Calculated properties

crystal  symmetry  system  functional  remark  atomic volume [Å³/atom]  experiment
BeGeAs2  I-42d  -  HSE06  -  19.7  -
MgTiN2  R-3m  at 4.5 GPa  revTPSS  -  9.7  -
monoclinic Mo₂Ho₂C₃  C2/m  -  r2SCAN  -  14.6  volume = 14.50 Å³/atom (diffraction)
Na2Pt3Se4  Fmmm  -  vdW-DF3-opt2  doubtful: it relaxed to a cell whose proportions differ from the given one's by over 8%  22.4  -
C6H6N2O4S  Cc  at 4.5 GPa  HSE06+D3  -  8.6  C6H6N2O4S (Cc) at ambient pressure: volume = 10.65 Å³/atom (291 K, diffraction)
Cs3RbN6Br2  P4  -  SCAN+rVV10  -  25.9  -
hexagonal SnHf₃  P6₃/mmc  -  r²SCAN+rVV10  -  21.2  -
NiTaF6  Fm-3m  -  LDA  doubtful  15.5  -
orthorhombic AlSc₂N₃  Immm  under 2 GPa  BEEF-vdW  -  10.5  -
monoclinic Y₄As₂PS  P2/m  -  r2SCAN  -  23.4  -
triclinic FeCuBr₂I₂  P1  -  HSE06  -  36.9  -
rhombohedral ZrHfCSe  R3m  -  SevenNet-0 (machine-learned potential)  -  16.3  -
NaCoInF6  P-31c  -  r²SCAN+U  -  13.6  -
rhombohedral Sc₈Sb₃PTe₄  R3̄m  -  r2SCAN  -  24.7  -
orthorhombic In₃B₂P₃As₂  Imm2  -  PBEsol  -  20.0  -
tetragonal Ga₂LaGe₂  I4/mmm  -  r2SCAN  -  21.2  -
tetragonal TlPO₃ (thallium metaphosphate)  P4̄2₁c  -  r2SCAN  -  16.1  -
Y6AlTe3Se2  C2/m  -  r²SCAN+rVV10  -  27.0  -
tetragonal Zn₂CuZr₃  P4mm  -  r2SCAN  -  18.1  -
Fe4PtPdNi2  Cmmm  at 2.5 GPa  PBEsol  -  11.9  -
monoclinic Al₃Ag₇Y₂  P2/m  -  r2SCAN  -  19.3  -
monoclinic ferric sulfate  -  -  r²SCAN+U  -  12.3  volume = 11.60 Å³/atom (diffraction)
WPt5Cu2  I4/mmm  -  r2SCAN  -  14.4  -
monoclinic MnIBr  P2₁/c  -  r²SCAN+U+rVV10  -  30.9  -
triclinic Mn₃FeCr₂P₆O₂₄  P1  -  r²SCAN+U  -  11.7  -
trigonal MnTl₂F₆  P3̄m1  -  TM  -  14.9  -
rhombohedral ordered Ta₁.₅Nb₁.₅Sn  R32  -  r2SCAN  -  18.6  -
orthorhombic silver chromate  -  -  vdW-DF3-opt2  -  13.7  volume = 13.99 Å³/atom (diffraction)
FeSi-type cobalt monosilicide  -  -1.5% equibiaxial strain in (110)  PBEsol  -  10.4  -
tetragonal Pt₆MoMg  P4/mmm  -  r2SCAN  -  15.2  -
CoPt2Al4  R-3m  +1.2% biaxial strain in the (0001) plane  MACE-MPA-0 (machine-learned potential)  -  15.1  -
ZnTe  Pmmn  -  BEEF-vdW  -  32.7  ZnTe (F-43m): volume = 28.22 Å³/atom (diffraction)